compound, symmetry, case, functional, remark, result, lab value
YBO3 (yttrium borate), R-3c, at 600 K, r²SCAN, -, lattice thermal conductivity κL 3.3 W/m·K; κ_lat without phonon-isotope scattering 3.4 W/m·K; lattice thermal conductivity κL for 100 nm grains 2.9 W/m·K; phonon thermal diffusivity Dph 1.1 mm²/s; ρc_v 2.98 MJ/(m³ K); heat-capacity-weighted anharmonic linewidth (% of frequency) 4.3, -
Nd2Pt2O7, Fd-3m, at 600 K, r²SCAN, -, lattice thermal conductivity κL 6.7 W/m·K; κ_lat without phonon-isotope scattering 6.7 W/m·K; lattice thermal conductivity κL for 100 nm grains 3.9 W/m·K; phonon thermal diffusivity Dph 2.2 mm²/s; ρc_v 2.98 MJ/(m³ K); heat-capacity-weighted anharmonic linewidth (% of frequency) 3.0, -
Cd5Se4S, P3m1, at 300 K, r2SCAN+rVV10, -, lattice thermal conductivity κL 4.3 W/m·K; κ_lat without phonon-isotope scattering 4.4 W/m·K; lattice thermal conductivity κL for 100 nm grains 2.4 W/m·K; phonon thermal diffusivity Dph 3.0 mm²/s; ρc_v 1.43 MJ/(m³ K); heat-capacity-weighted anharmonic linewidth (% of frequency) 2.4, -
Zn2Ba2P3, C2/m, at 300 K, r2SCAN+rVV10, -, lattice thermal conductivity κL 1.3 W/m·K; κ_lat without phonon-isotope scattering 1.3 W/m·K; lattice thermal conductivity κL for 100 nm grains 1.0 W/m·K; phonon thermal diffusivity Dph 0.82 mm²/s; ρc_v 1.61 MJ/(m³ K); heat-capacity-weighted anharmonic linewidth (% of frequency) 4.2, -
NaGeO5As, C2/c, at 300 K, r²SCAN, -, lattice thermal conductivity κL 5.8 W/m·K; κ_lat without phonon-isotope scattering 5.8 W/m·K; lattice thermal conductivity κL for 100 nm grains 4.3 W/m·K; phonon thermal diffusivity Dph 2.1 mm²/s; ρc_v 2.72 MJ/(m³ K); heat-capacity-weighted anharmonic linewidth (% of frequency) 2.1, -
β-calcium nitride, -, at 600 K, r²SCAN, -, a-axis lattice thermal conductivity 3.6 W/m·K; phonon thermal conductivity along b 3.6 W/m·K; phonon thermal conductivity parallel to c 4.2 W/m·K, -
NaLa2C3O9F, P-6m2, at 300 K, r²SCAN, -, lattice thermal conductivity κL 2.5 W/m·K; κ_lat without phonon-isotope scattering 2.5 W/m·K; lattice thermal conductivity κL for 100 nm grains 2.1 W/m·K; phonon thermal diffusivity Dph 1.1 mm²/s; ρc_v 2.25 MJ/(m³ K), -
Tb2SrS4, Pnma, at 300 K, r²SCAN, -, a-axis lattice thermal conductivity 1.2 W/m·K; phonon thermal conductivity along b 3.4 W/m·K; phonon thermal conductivity parallel to c 1.7 W/m·K, -
Al2S3 (aluminium sulfide), Cc, at 300 K, r²SCAN, -, lattice thermal conductivity κL 12 W/m·K; κ_lat without phonon-isotope scattering 12 W/m·K; lattice thermal conductivity κL for 100 nm grains 6.6 W/m·K; phonon thermal diffusivity Dph 7.7 mm²/s; ρc_v 1.59 MJ/(m³ K); heat-capacity-weighted anharmonic linewidth (% of frequency) 0.70, -
InTe (indium monotelluride), R3m, at 300 K, r2SCAN+rVV10, -, lattice thermal conductivity κL 5.3 W/m·K; κ_lat without phonon-isotope scattering 5.4 W/m·K; lattice thermal conductivity κL for 100 nm grains 2.8 W/m·K; phonon thermal diffusivity Dph 4.7 mm²/s; ρc_v 1.13 MJ/(m³ K); heat-capacity-weighted anharmonic linewidth (% of frequency) 1.1, InTe (I4/mcm): thermal conductivity = 1 W/(m K) (300 K)
γ0-lithium zinc silicate, -, at 600 K, r²SCAN, -, a-axis lattice thermal conductivity 4.8 W/m·K; phonon thermal conductivity along b 4.1 W/m·K; phonon thermal conductivity parallel to c 4.7 W/m·K, -
wolframite-type indium niobate, -, at 600 K, r²SCAN, -, a-axis lattice thermal conductivity 5.1 W/m·K; phonon thermal conductivity along b 3.5 W/m·K; phonon thermal conductivity parallel to c 6.0 W/m·K, -
SmOF (samarium oxyfluoride), Pnma, at 300 K, r²SCAN, -, lattice thermal conductivity κL 2.2 W/m·K; κ_lat without phonon-isotope scattering 2.2 W/m·K; lattice thermal conductivity κL for 100 nm grains 1.9 W/m·K; phonon thermal diffusivity Dph 0.84 mm²/s; ρc_v 2.65 MJ/(m³ K); heat-capacity-weighted anharmonic linewidth (% of frequency) 4.1, -
TiAlN2, P4/mmm, at 600 K, r²SCAN, "metallic, and in good metals electrons carry most of the heat; by r2SCAN, their part is 55 W/(m K) at 300 K; the lattice part leaves out scattering by electrons, so may be too high", a-axis lattice thermal conductivity 12 W/m·K; phonon thermal conductivity along b 12 W/m·K; phonon thermal conductivity parallel to c 10 W/m·K, -
SrGa2Te4, Cccm, at 600 K, r2SCAN+rVV10, -, a-axis lattice thermal conductivity 1.4 W/m·K; phonon thermal conductivity along b 0.73 W/m·K; phonon thermal conductivity parallel to c 0.74 W/m·K, -
β-lithium beryllium silicate, -, at 300 K, r²SCAN, -, lattice thermal conductivity κL 27 W/m·K; κ_lat without phonon-isotope scattering 28 W/m·K; lattice thermal conductivity κL for 100 nm grains 15 W/m·K; phonon thermal diffusivity Dph 9.5 mm²/s; ρc_v 2.88 MJ/(m³ K); heat-capacity-weighted anharmonic linewidth (% of frequency) 0.68, -